{"compound": "Sr2Pd2Ga", "space_group": "Immm", "method": "r2SCAN", "shear modulus [GPa]": 24.3, "Young's modulus [GPa]": 63.3, "Poisson ratio": 0.30, "density [g/cm³]": 6.26, "hydrostatic bulk modulus [GPa]": 51.7, "universal anisotropy index": 0.40}
{"compound": "hexagonal YZrB4", "space_group": "P6/mmm", "system": "spin-orbit: if heavy", "method": "isotropic Eliashberg theory in r²SCAN", "superconducting temperature by isotropic Eliashberg theory in r2SCAN, with any correction for spin-orbit coupling [K]": 0.0}
{"compound": "hexagonal BiTeCl", "space_group": "P6_3mc", "method": "B3LYP", "calculated band gap [eV]": 2.44, "measured": "band gap 0.77 eV (an absorption edge that doping may raise slightly, at 5 K, by infrared transmission, on thin flakes)"}
{"compound": "Sr10Mg4FeMo5O30", "space_group": "P-1", "method": "r²SCAN+U", "electron effective mass [electron masses]": 2.10}
{"compound": "cubic SrTe(100) with a tetragonal BaTe2(112) overlayer", "method": "r²SCAN+rVV10", "work of separation [J/m²]": 0.46, "shortest distance across [Å]": 3.18, "interface dipole [eV]": 0.36}
{"compound": "kesterite Cu2ZnGeS4", "space_group": "I-4", "system": "Mg on Cu's site, site 2c at 0 0.5 0.25, in the growth that favours it most", "method": "r²SCAN with HSE06 band edges", "remark": "further charges may be stable", "formation energy with Fermi level at valence band top (charge +1) [eV]": -0.17}
{"compound": "orthorhombic K2Pd3PaS6", "space_group": "Fmmm", "method": "r2SCAN", "states at the Fermi level [per eV per atom]": 0.47}
{"compound": "FeNiP4", "space_group": "P2/m", "method": "r2SCAN", "bulk modulus [GPa]": 161}